Calculated properties

Crystal, Space group, Case, Functional, Remark, Result, measured
TlInVBr6, "P-31c, trigonal", -, r²SCAN+U+rVV10, -, electron effective mass m* 1.60 m0, -
CeMg2Si2, P4/mmm, -, r2SCAN, -, absorptive part of the interband relative permittivity at 3 eV 15; absorptive part of the interband relative permittivity at 5 eV 9.4, -
KFeO2, "Pbca, orthorhombic", -, r2SCAN, -, ΔH_f -1.82 eV per atom, "formation enthalpy -691 kJ/mol (298 K, thermochemical tables)"
Cr3Si, Pm-3n, -3% biaxial strain in the (111) plane, r2SCAN, -, a-axis length 4.424 angstrom; theoretical density 7.073 g cm⁻³; nearest-neighbor distance averaged over all atoms 2.269 angstrom; shortest bond length from Si to its first coordination sphere 2.441 angstrom; distance from Si to its farthest first-shell neighbor 2.505 angstrom; out-of-plane strain ε_⊥ for the (111) orientation 2.176 %, "unstrained Cr3Si (A15, Pm-3n): a = 4.564 Å (X-ray diffraction), density 6430 kg/m³, or 6.43 g/cm³"
Mn4HgGaC2, "P-6m2, hexagonal", -, BEEF-vdW, -, "near-Fermi-level density of states (DOS, window half-width ≈ 0.2 eV) 0.503 states/eV per atom; spin polarization near the Fermi level -14.26 %; highest spin moment of any atom 2.382 μB", -
Ti4Fe3Co2, "P-3m1, trigonal", -, r2SCAN, -, absorptive part of the interband relative permittivity at 3 eV 22; absorptive part of the interband relative permittivity at 5 eV 9.7, -
Al3BN4, "Pmn21, orthorhombic", -, r2SCAN, without LO-TO splitting, maximum zone-center phonon frequency (no LO-TO splitting) 902 cm-1, -
NaNpBr5, C2/c, -, r²SCAN+rVV10, -, convex hull distance ΔE_hull 48 meV atom⁻¹; cohesive energy per atom 3.54 eV per atom; theoretical density 4.66 g cm⁻³; formation enthalpy with spin-orbit coupling -1.614 eV per atom, -
CaRh2O6, "P-31m, trigonal", -, r2SCAN, -, separation of the two highest valence bands in the VBM spin channel 0.08 eV, -
film of cubic Ag(111) on monoclinic Bi2Se3O10(110), -, -, r²SCAN+rVV10, this method failed a lab check: work of separation, interfacial work of separation 0.451 J m⁻², -
Zn2TeSe, "P-4m2, tetragonal", free carriers (electrons), r²SCAN with spin–orbit coupling, -, "S (900 K, doping 1e+18 cm⁻³) -388 uV/K; S (900 K, doping 1e+19 cm⁻³) -203 uV/K; S (900 K, doping 1e+20 cm⁻³) -94 uV/K", -
SrCaSi, "Pnma, orthorhombic", -, r²SCAN with spin–orbit coupling, "The undoped crystal's own electrons and holes change the coefficient by 10 μV/K or more up to 10¹⁸ per cm³ at 600 K and up to 10¹⁹ at 900 K, and the second set's often at heavier doping and lower temperature too. Those values, of which some even have their sign reversed, hang on the gap, and on giving electrons and holes the same relaxation time. r2SCAN usually makes a gap too narrow", undoped thermopower at 600 K with ∇T along a 128 uV/K; intrinsic Seebeck coefficient along the b axis at 600 K -431 uV/K; intrinsic Seebeck coefficient along the b axis at 900 K -308 uV/K; undoped c-axis Seebeck coefficient at 600 K -524 uV/K; undoped c-axis Seebeck coefficient at 900 K -391 uV/K, -
LiPbBr3, P21/m, "Zn substituting for Li, 1 in 6", HSE06, -, computed widest band gap in the vicinity of the Fermi level 3.819 eV; computed energy gap between occupied and unoccupied states 0.000 eV, -
Cr3GeC, Cmcm, "double counting: fixed, bands: r2scan, kelvin: 600", r²SCAN+DMFT at 600 K with a fixed double counting, -, "percentage of magnetic-ion-derived states at the poorer edge of the DMFT gap E_g, reported as 0 if E_g is zero or set by a wide band 0.00 %", -
ZrNiGe, "Pnma, orthorhombic", free carriers (electrons), HSE06 with spin–orbit coupling, -, "S (300 K, doping 1e+18 cm⁻³) -17 uV/K; S (300 K, doping 1e+19 cm⁻³) -17 uV/K; S (300 K, doping 1e+20 cm⁻³) -15 uV/K; S (300 K, doping 1e+21 cm⁻³) -48 uV/K", -
Mn2Pd9Te, "P4/mmm, tetragonal", -, r2SCAN, -, DOS at the Fermi level 0.74 per eV per atom, -
LiHg2IO6, R-3, -, r2SCAN, -, hole effective mass m_h* in the (001) plane 2.0 m0; hole effective mass along the c axis 3.2 m0, -
Ba2MgBiO6, "Fm-3m, cubic", "magnesium-site cadmium (CdMg), 1 of 4 replaced", r2SCAN, -, "near-Fermi-level density of states (DOS, window half-width ≈ 0.4 eV) 0.731 states/eV per atom", -
Y2Pd4AuGe3, P-4m2, -, r2SCAN, -, electric field gradient V_zz at Y 3.75 ×10²¹ V/m²; Y-site field-gradient asymmetry parameter 0.40, -
Ba2RhPdSn4, Amm2, +3% biaxial strain in the (100) plane, PBEsol, -, mean atomic volume 27.1 Å³/atom, -
Si(CN2)2, Pn-3m, interstitial H, HSE06, "further charges may be stable; The perfect crystal gains by a distortion that a defect or a carrier set off in another calculation, so it is probably unstable at 0 K, and these numbers are for the undistorted form", charge-state transition level (+1/-1) referenced to the VBM 2.62 eV; charge-state transition level (+1/-1) under the CBM 2.96 eV, -
a-Al0.5Ca0.5O0.76N0.33/4H-SiC, -, -, r²SCAN with hybrid band edges, a learned potential made the glass, ΔE_v (barrier for holes) 1.181 eV, -
Ni4Al, -, "(001) slab, around 7 angstroms thick, outermost aluminum swapped out for indium", vdW-DF-cx, -, electron work function 4.50 eV, -
baddeleyite-type HfO2, -, carbon-silicon pair (CO–SiHf), HSE06, -, metastable charge-state transition level (0/-1) referenced to the VBM 3.34 eV; metastable charge-state transition level (0/-1) under the CBM 2.35 eV; metastable charge-state transition level (-1/-2) referenced to the VBM 3.35 eV; metastable charge-state transition level (-1/-2) under the CBM 2.33 eV, -
Zn2GaO2N, "Cmc21, orthorhombic", oxygen-site carbon (CO), r²SCAN with HSE06 band edges, further charges may be stable, luminescence band width at 300 K for capture of an electron by the defect with charge +1 0.42 eV, -
YScInAl, P4mm, -, r2SCAN, -, electric field gradient V_zz at In -0.88 ×10²¹ V/m²; In-site field-gradient asymmetry parameter 0.00; unsigned quadrupole coupling constant (QCC) of In 16.4 MHz; In NQR frequency ν_NQR (highest line) 2.74 MHz; electric field gradient V_zz at Al -0.07 ×10²¹ V/m²; Al-site field-gradient asymmetry parameter 0.00, -
RuPt, "R-3m, rhombohedral", -, r2SCAN, -, intensity reflection coefficient at 450 nm 74 %; intensity reflection coefficient at 550 nm 78 %; intensity reflection coefficient at 633 nm 81 %; intensity reflection coefficient at 650 nm 81 %, -
tetragonal KN3, -, -, PBE+D3, -, total (electronic + ionic) dielectric constant 5.6, static permittivity 6.9
Ba3Sn2, "P43212, tetragonal", "tin-site carbon (CSn), growth conditions giving the lowest defect formation energy", r²SCAN with HSE06 band edges, -, defect formation energy at the valence band maximum (q = +2) 3.50 eV; defect formation energy at the valence band maximum (q = +1) 3.44 eV; defect formation energy at the valence band maximum (q = 0) 3.79 eV; defect formation energy at the valence band maximum (q = -1) 4.39 eV, -
amorphous Zn0.7Ti0.3O1.3 on GaN, -, -, r2SCAN, a learned potential made the glass, insulator density 4.759 g cm⁻³; optical dielectric constant of the insulator 4.250, -
Ba4B2ON4, "Cmce, orthorhombic", oxygen-site carbon (CO), r²SCAN with HSE06 band edges, -, charge-state transition level (+4/+3) referenced to the VBM 1.27 eV; charge-state transition level (+4/+3) under the CBM 2.73 eV; charge-state transition level (+1/0) referenced to the VBM 1.60 eV; charge-state transition level (+1/0) under the CBM 2.41 eV; charge-state transition level (0/-1) referenced to the VBM 2.49 eV; charge-state transition level (0/-1) under the CBM 1.52 eV, -
Ta4NbRu, "Cmmm, orthorhombic", -, r2SCAN, -, ⟨ε_2^inter⟩ (800–2500 nm) 43, -